Simulation summary

monoclinic Ni2Ca5 in C2/c / r2SCAN / heat of formation: -0.01 eV/atom
monoclinic PdBaAsO5 in C2/c, carbon-for-arsenic substitution (CAs), 1 of 4 replaced / r2SCAN (remark: doubtful: the moment doesn't fit the electron count, so bands are partly filled on this k-mesh) / calculated largest energy gap near the Fermi level: 0.833 eV / calculated occupied-unoccupied gap: 0.000 eV
Ba2MgCdZn2Se6 in C2/m, -0.8% biaxial strain in the (010) plane / HSE06 / calculated direct band gap: 2.820 eV
MgSc2InN in P4/mmm, O substituting for N, 1 in 8 / HSE06 / average DOS within approximately ±0.4 eV of the Fermi level: 0.171 states/eV per atom
monoclinic Ag3ScP2O8 in C2/m, mobile electrons / r2SCAN + SOC / highest power factor normalised by the relaxation time at 300 K: 3.3 ×10¹⁰ W/(m K² s) / highest power factor normalised by the relaxation time at 600 K: 8.9 ×10¹⁰ W/(m K² s) / highest power factor normalised by the relaxation time at 900 K: 15 ×10¹⁰ W/(m K² s)
AgBr(100) [Fm-3m] grown on BaZrO3(100) [Pm-3m], coincidence cell 3 / r2SCAN+rVV10 with HSE06 band edges / ΔEv (AgBr relative to BaZrO3): 0.880 eV / ΔEc (AgBr relative to BaZrO3): -1.86 eV
orthorhombic Co5Y in Imma / r2SCAN with spin-orbit coupling in second variation / orbital magnetic moment of the most magnetic atom (r2SCAN): 0.097 Bohr magnetons
monoclinic NbNaS6 in Cc / r2SCAN / Pugh's ductility index (B/G): 1.99 / longitudinal sound velocity vL: 3.65 km/s / transverse wave speed cT: 2.00 km/s / Debye velocity: 2.23 km/s / Debye temperature θD: 238 K / minimal lattice thermal conductivity (k_min): 0.55 W/m·K
K2Cu2PdCl6 in C2/m / r2SCAN+rVV10 / energy above hull (E_hull): 33 meV/atom / atomization energy per atom: 3.30 eV/atom / crystallographic density Dx: 3.36 g cm⁻³
monoclinic C4H8N2OS in P21/c / HSE06 / calculated bandgap: 4.09 eV
orthorhombic SrB4S7 in Pmn21, at T = 300 K / r2SCAN / median mean free path of heat-carrying phonons: 13 nm / median group velocity vg of the heat carriers: 2.9 km/s / median lifetime of the phonons responsible for heat conduction: 6.2 ps
monoclinic Li2Te2O5 in P21/c / HSE06 / calculated monolayer bandgap Eg: 5.02 eV
monoclinic Al3Y2Si2 in C2/m / r2SCAN / highest phonon frequency ω_max: 405 cm⁻¹ / mean phonon frequency: 224 cm⁻¹ / Debye temperature from the mean phonon frequency: 429 K / widest phononic band gap: 46 cm⁻¹ / zero-point energy: 41.6 meV/atom / specific heat at constant volume at 298 K: 0.499 J g⁻¹ K⁻¹
orthorhombic CuNa2P in Cmcm, at T = 300 K / r2SCAN / phonon frequency below which 50% of the heat is carried: 67 cm⁻¹ / phonon frequency below which 90% of the heat is carried: 153 cm⁻¹
a-Se-Sb-S-Ge (28 at.% Sb, 20 at.% S and 10 at.% Ge, balance Se) / r2SCAN+rVV10 (remark: a learned potential made the glass) / electronic contribution to the dielectric constant: 7.86 / static dielectric constant: 19.7
double perovskite TaScCa2O6 / r2SCAN / position of the strongest Raman peak: 454 cm⁻¹ / area percentage of the strongest Raman peak: 16 / Raman scattering efficiency S of the strongest mode: 49 ×10⁻⁹ per cm per sr / Raman scattering efficiency integrated over the whole spectrum: 310 ×10⁻⁹ per cm per sr / directionally averaged high-frequency permittivity: 4.30
triclinic C13H14N2O in P-1 / r2SCAN+rVV10 / energy above hull (E_hull): 156 meV/atom / atomization energy per atom: 4.96 eV/atom / crystallographic density Dx: 1.37 g cm⁻³
NiGa2O4 in R3m / r2SCAN+U / calculated bandgap: 1.91 eV; vs experimental value: NiGa2O4 (alloy, Fd-3m): band gap 3.8 eV (film, spectroscopic ellipsometry)
A-site-ordered spinel Cr4FeLiO8 / HSE06 / calculated direct gap Eg^dir: 2.90 eV
ZnCr2O4(100) [Fd-3m] covered by LaOF(001) [P4/nmm] / r2SCAN+rVV10 / shortest interatomic distance across the interface: 2.04 angstrom / interface dipole (ID): -1.13 eV
a-Hf-Si-O (cation ratio Hf:Si = 53:47) / r2SCAN+rVV10 (remark: a learned potential made the glass) / harmonic vibrational heat capacity per unit mass at 100 K: 0.146 J g⁻¹ K⁻¹ / harmonic vibrational heat capacity per unit mass at 150 K: 0.219 J g⁻¹ K⁻¹ / harmonic vibrational heat capacity per unit mass at 200 K: 0.279 J g⁻¹ K⁻¹ / harmonic vibrational heat capacity per unit mass at 250 K: 0.326 J g⁻¹ K⁻¹ / harmonic vibrational heat capacity per unit mass at 300 K: 0.363 J g⁻¹ K⁻¹ / harmonic vibrational heat capacity per unit mass at 400 K: 0.416 J g⁻¹ K⁻¹
triclinic C16H24Br4N2Zn in P1 / r2SCAN+rVV10 shifted to the HSE06 gap / photon energy hν at the 1 per micron onset of direct absorption: 4.24 eV / calculated absorption onset energy minus bandgap: 0.07 eV / photon energy hν at the 10 per micron onset of direct absorption: 4.38 eV / direct contribution to the absorption coefficient at 589 nm: 0.00 per μm / photovoltaic efficiency limit of a 0.5 μm film from direct optical transitions: 0.0 %
trigonal Ta2CuS4 in P3m1 / r2SCAN+rVV10 / reflectance at a wavelength of 450 nm: 33 % / reflectance at a wavelength of 550 nm: 34 % / reflectance at a wavelength of 633 nm: 33 % / reflectance at a wavelength of 650 nm: 32 %
orthorhombic AgCuPt2Mn4 in C222, (001) in-plane biaxial strain of +3% / PBEsol / average DOS within approximately ±0.2 eV of the Fermi level: 0.424 states/eV per atom / electron spin polarization in an energy window around EF: -3.29 % / largest atomic spin magnetic moment: 3.584 Bohr magnetons / energy difference ΔE with respect to the unstrained lattice: 23.63 meV/atom / mean in-plane stress σ∥ (positive = tensile): 8.672 GPa
rhombohedral Co3RuY2 in R-3m / PBEsol / lowest q = 0 optical phonon frequency ν_opt (minus sign if imaginary): 88.80 cm⁻¹
amorphous Sn47In44W9 oxide / r2SCAN+rVV10 (remark: a learned potential made the glass) / mass density ρm: 6.73 g cm⁻³
trigonal PuBaNaCl6 in P-31c / r2SCAN+U / VBM offset between the two spin channels: 1.87 eV / opposite-spin conduction band edge above the CBM: 1.65 eV
hexagonal ordered ScTe0.5S0.5 in P63/mmc, spin-orbit: if heavy / the Boltzmann equation for a metal (on r2SCAN's electron-phonon coupling, with PBEsol's spin-orbit correction) / r2SCAN electron-phonon resistivity at 300 K, SOC-corrected where applicable: 40.50 μΩ·cm / ρph(300 K) along the most conductive axis: 32.53 μΩ·cm / ratio of the largest to the smallest principal resistivity: 2.44 / electronic mean free path ℓ at T = 300 K from r²SCAN, with any spin–orbit coupling correction included: 12.3 nm / Drude momentum relaxation time of electrons at 300 K in r2SCAN, with any spin-orbit coupling correction included: 27.7 fs / r2SCAN square-wire resistivity ρ (w = 8 nm, T = 300 K, any SOC correction included): 68.1 μΩ·cm
monoclinic CsAsCl6 in C2/c / r2SCAN+rVV10 shifted to the HSE06 gap / calculated absorption onset energy minus bandgap: 0.21 eV / photon energy hν at the 10 per micron onset of direct absorption: 3.03 eV / direct contribution to the absorption coefficient at 589 nm: 0.00 per μm / photovoltaic efficiency limit of a 0.5 μm film from direct optical transitions: 7.2 %
FeCo6Ge3 in P21/m, (10-1) surface / r2SCAN / surface energy σ: 1.50 J m-2
tetragonal TbSF in P4/nmm, native fluorine interstitial (F_i), in the growth limit that most favours this defect / r2SCAN with HSE06 band edges / defect formation energy of the +1 charge state for EF at the valence band edge: 1.53 eV / defect formation energy of the -1 charge state for EF at the valence band edge: 4.45 eV
monoclinic Sn2CuAs3 in Cc, shear strain of +4.5% between the [100] and [010] directions / SOGGA11 / energy difference ΔE with respect to the unstrained lattice: 4.028 meV/atom / shearing stress (τ): 1.075 GPa